First-principles data

Within r2SCAN, BaSrW$_{2}$O$_{8}$ (I-4m2) is found to have a mean Bader basin volume (Ba) of 23.4 Å³, a mean Bader basin volume (Sr) of 17.8 Å³, a mean Bader basin volume (W) of 11.8 Å³ and a mean Bader basin volume (O) of 19.1 Å³. Within r2SCAN, MoCr5Si2 (P-4m2) is found to have a net magnetic moment of 0.00 μB/atom. Within PBEsol+SOC, PrFe2C2 (I4/mmm) is found to have a density of states within about 0.2 eV of the Fermi level of 1.496 states/eV per atom, a largest spin moment on one atom of 1.756 μB and a largest orbital moment on one atom, in size of 1.613 μB. B20 RuGe was studied in r2SCAN, where its volume equals 14.3 Å³/atom. Within HISS, the (100) face of FrLiZnPo$_{2}$ (I-4m2) (film thickness 4.6 Å) is found to have a surface electron affinity of 2.91 eV. Within r2SCAN, the (010) face of Cs$_{4}$CuAlTe$_{4}$ (I222) is found to have a surface ionization energy of 2.86 eV. SrAg$_{2}$SnSe$_{2}$S$_{2}$ (C2) was studied in r2SCAN+rVV10, where its elastic constant (C44) equals 14.9 GPa, its elastic constant (C55) equals 8.8 GPa, its elastic constant (C66) equals 17.1 GPa, its elastic constant (C15) equals 1.3 GPa, its elastic constant (C25) equals -3.0 GPa and its elastic constant (C35) equals 1.0 GPa. Fe$_{2}$Ni$_{8}$Ir (C2/m) was studied in r2SCAN, where its log moment slope with log volume equals 0.60 and its hydrostatic bulk modulus equals 220 GPa. Within PBEsol+DMFT at 600 K with a fixed double counting, Fe2CoNi (Fm-3m) (double counting: fixed, bands: pbesol, kelvin: 600) is found to have a magnetic ions' share of the states at the poorer edge of the gap by DMFT, taken as 0 if there is no gap or a wide band sets it of 0.00 % and a mean lasting moment of the Fe atoms by DMFT of 2.45 μB. Within r2SCAN, Na$_{7}$O$_{2}$(PO$_{4}$) (Ibam) is found to have an electron mass (along c) of 0.43 m_e, an electron mass (along b) of 0.48 m_e and an electron mass (along a) of 0.49 m_e. Within r2SCAN, LaMgPdSn$_{2}$ (I-4m2) is found to have a formation energy of -0.72 eV/atom. Within r2SCAN+rVV10 with HSE06 band edges, a N vacancy defect (VN) in C$_{12}$H$_{10}$CdN$_{2}$O$_{8}$ (P2/c) (remark: Its formation energy is below zero at every Fermi level, so either the crystal takes up this defect in bulk, or a competing phase that would limit it isn't listed) is found to have a transition level above valence band (+1/0) of 1.62 eV, a transition level below conduction band (+1/0) of 1.91 eV, a transition level above valence band (0/-1) of 3.08 eV and a transition level below conduction band (0/-1) of 0.45 eV. The (10-12) face of SrMg$_{2}$P$_{2}$ (P-3m1) (top layer half a plane of Sr, then Mg) was studied in r2SCAN, where its surface energy equals 0.85 J/m2. The 99Ru Mössbauer spectrum of LaRuIn (C2/m) was studied in r2SCAN, where its isomer shift against Ru metal (Ru) equals -0.02 mm/s, its quadrupole coupling (Ru) equals 0.84 mm/s, its field gradient Vzz (Ru) equals 10.8 ×10²¹ V/m² and its field gradient's asymmetry (Ru) equals 0.18. Within r2SCAN+U, CaCoPoO5 (C2/c) is found to have a net magnetic moment of 0.00 μB/atom. Mg2V2O7 (P-1) was studied in r2SCAN, where its volume equals 12.1 Å³/atom. As measured, it has a volume of 12.13 Å³/atom (diffraction).